Computed values

1. K₂CuSb (Cmcm, orthorhombic): r2SCAN+rVV10 field gradient Vzz (K) -0.82 ×10²¹ V/m², field gradient's asymmetry (K) 0.40, quadrupole coupling size (K) 1.19 MHz, highest NQR line (K) 0.612 MHz, field gradient Vzz (Cu) -8.09 ×10²¹ V/m², field gradient's asymmetry (Cu) 0.03
2. Zr6CN3 (R3): DFT-r2SCAN reflectance (450 nm) 40 %, reflectance (550 nm) 39 %, reflectance (633 nm) 43 %, reflectance (650 nm) 43 %
3. C₁₂H₁₁IN₂S (Cc, monoclinic): r2SCAN + spin-orbit coupling valence spin splitting 8 meV, conduction spin splitting 0.00 meV
4. TaNb₆MoC₄ (P3m1, trigonal), V_Mo (q = 0), 48-atom supercell, referenced to the pure elements: DFT-r2SCAN formation energy 4.1 eV
5. HfS3 (P21/m), electrons: HSE06 + spin-orbit coupling Seebeck coefficient at 300 K (doping 1e+18 per cm³) -524 μV/K, Seebeck coefficient at 300 K (doping 1e+19 per cm³) -326 μV/K, Seebeck coefficient at 300 K (doping 1e+20 per cm³) -134 μV/K, Seebeck coefficient at 300 K (doping 1e+21 per cm³) -32 μV/K
6. 6H-cadmium diiodide (P3m1, trigonal): GW (G0W0@r2SCAN) computed least direct gap 3.95 eV, quasiparticle weight at valence top 0.78, quasiparticle weight at conduction bottom 0.81, computed band gap with spin-orbit coupling 3.44 eV, computed least direct gap with spin-orbit coupling 3.63 eV; vs measured: CdI2 (P63mc): smallest direct gap 3.8 eV (at an unstated temperature, by optical reflectivity, on a single crystal); CdI2 (phase not stated): band gap 3.48 eV
7. MgRhZn (Amm2, orthorhombic), +3% biaxial (100) strain at constant perpendicular cell length: DFT-r2SCAN mean distance to the nearest neighbour 2.698 Å, shortest distance from Zn to its first shell of neighbours 2.687 Å, longest distance from Zn to its first shell of neighbours 3.187 Å
8. FePt(101) grown on monoclinic ZrO₂(110): r2SCAN+rVV10 (remark: this method failed a lab check: work of separation) work of separation 1.67 J/m²
9. CuBiS2 (I-42d): DFT-PBEsol lowest optical phonon at the zone centre (negative if imaginary) -26.95 cm⁻¹
10. H-phase Ti₂AlN, +2% [11̄00] uniaxial strain: DFT-r2SCAN lattice constant c 13.54 Å, density 4.293 g/cm³, mean distance to the nearest neighbour 2.263 Å, shortest distance from Ti to its first shell of neighbours 2.077 Å, longest distance from Ti to its first shell of neighbours 2.099 Å, mean transverse strain -0.395 %; vs measured: unstrained Ti2AlN (MAX phase, P63/mmc): a = 2.98, c = 13.61 Å; unstrained Ti2AlN (P63/mmc): density 4.31 g/cm³ (ceramic)
11. PdTe₂(0001) grown on WC(101̄0): r2SCAN+rVV10 work of separation 1.37 J/m², shortest distance across 2.21 Å, contact potential -0.583 eV
12. HfMoO₄ (I4₁/amd, tetragonal), (110) face, 5.3 Å thick film: DFT-PBEsol surface energy 1.8 J/m2
13. Bi₃GaO₆ (Cmc2₁, orthorhombic): DFT-r2SCAN density 8.56 g/cm³
14. ScHf2Pd4Ge4 (Immm): DFT-r2SCAN electrons per atom (filled shells, Ge 4s) 1.3, band centre from the Fermi level (filled shells, Ge 4s) -9.44 eV, electrons per atom (filled shells, Ge 4p) 3.1, band centre from the Fermi level (filled shells, Ge 4p) -3.62 eV
15. Al₂SnO₄ (Ama2, orthorhombic): DFT-r2SCAN elastic constant (C44) 14.0 GPa, elastic constant (C55) 51.0 GPa, elastic constant (C66) 36.2 GPa
16. LaSc₂ (R3̄m, rhombohedral): DFT-r2SCAN electrons per atom (filled shells, La 5d) 2.7, band centre from the Fermi level (filled shells, La 5d) -1.13 eV, electrons per atom (filled shells, La 4f) 0.1, band centre from the Fermi level (filled shells, La 4f) -0.57 eV, electrons per atom (filled shells, Sc 3d) 1.7, band centre from the Fermi level (filled shells, Sc 3d) -0.71 eV
17. C₁₂H₁₆AgBF₄N₄O₂ (P4̄, tetragonal), (111) face, terminated by half a layer of H over 2 H, half a layer of C, CN (out of CH₂N), H, C (out of CN) and H, from the bulk band edges: DFT-HSE06 surface ionization energy 7.6 eV
18. InTiF4 (C2/c): r2SCAN+U nearest neighbours (Ti–F) 1.92 Å, nearest neighbours (In–F) 2.47 Å
19. Er(ClO4)3 (P63/m): DFT-r2SCAN (remark: 4f levels left out) computed band gap 6.0 eV
20. ordered Mg₀.₄Cd₀.₆S (R3m, rhombohedral), +1.5% biaxial (0001) strain at constant perpendicular cell length: DFT-PBEsol lowest optical phonon at the zone centre (negative if imaginary) 31.61 cm⁻¹, mean electronic relative permittivity 5.351, long-wavelength refractive index (mean over directions) 2.313, birefringence (extraordinary less ordinary index) -0.039
21. C₁₀H₇F₃O₃ (P1̄, triclinic): r2SCAN+rVV10 elastic constant (C45) 1.2 GPa, elastic constant (C46) -1.6 GPa, elastic constant (C56) 1.1 GPa
22. calcium metatantalate (P4₂/mnm, tetragonal): DFT-r2SCAN electron mass (in the ab plane) 3.8 m_e, electron mass (along c) 0.87 m_e
23. Ca₂Ni₄InSi₃ (P4̄m2, tetragonal): DFT-r2SCAN permittivity at 633 nm (ε1) -5.8, permittivity at 633 nm (ε2) 11
24. WPtCu (I4mm): DFT-PBEsol lowest optical phonon at the zone centre (negative if imaginary) 123.3 cm⁻¹, resistivity from phonons at 300 K (in the basal plane) 11.58 μΩ cm, resistivity from phonons at 300 K (along c) 17.96 μΩ cm, electron-phonon coupling constant λ 0.269, electrons' mean free path at 300 K 9.869 nm
25. YGe₃O₆H₃ (R3m, rhombohedral), at the lattice parameters of ScGe₃O₆H₃: mBJ mean electron effective mass 0.90 m_e
26. Ca₃Y₃Si₄ (Amm2, orthorhombic): DFT-r2SCAN bulk modulus 62 GPa
27. ScHf2Ni4Ge4 (Immm): DFT-r2SCAN colour CIELAB (L*) 75, colour CIELAB (a*) 1, colour CIELAB (b*) -1, colour CIELAB (C*) 1
28. Hf5Ga2C3 (R-3m): DFT-r2SCAN percent change of axes for 1 percent of volume (a) 0.30, percent change of axes for 1 percent of volume (c) 0.39
29. ordered AcW₀.₅Mo₀.₅N₃ (P4mm, tetragonal): DFT-r2SCAN formation energy -1.1 eV/atom
30. CuZrP glass (atomic ratio Cu:Zr:P = 70:14:16): DFT-r2SCAN (remark: a learned potential made the glass) density 7.601 g/cm³, formation energy -0.241 eV/atom
31. Sm₅O₄(SeO₃)₂Cl₃ (C2/m, monoclinic): DFT-r2SCAN distance to the next valence band 0.00 eV
32. CuAl₂S₃I (Cm, monoclinic): DFT-PBEsol volume 22 Å³/atom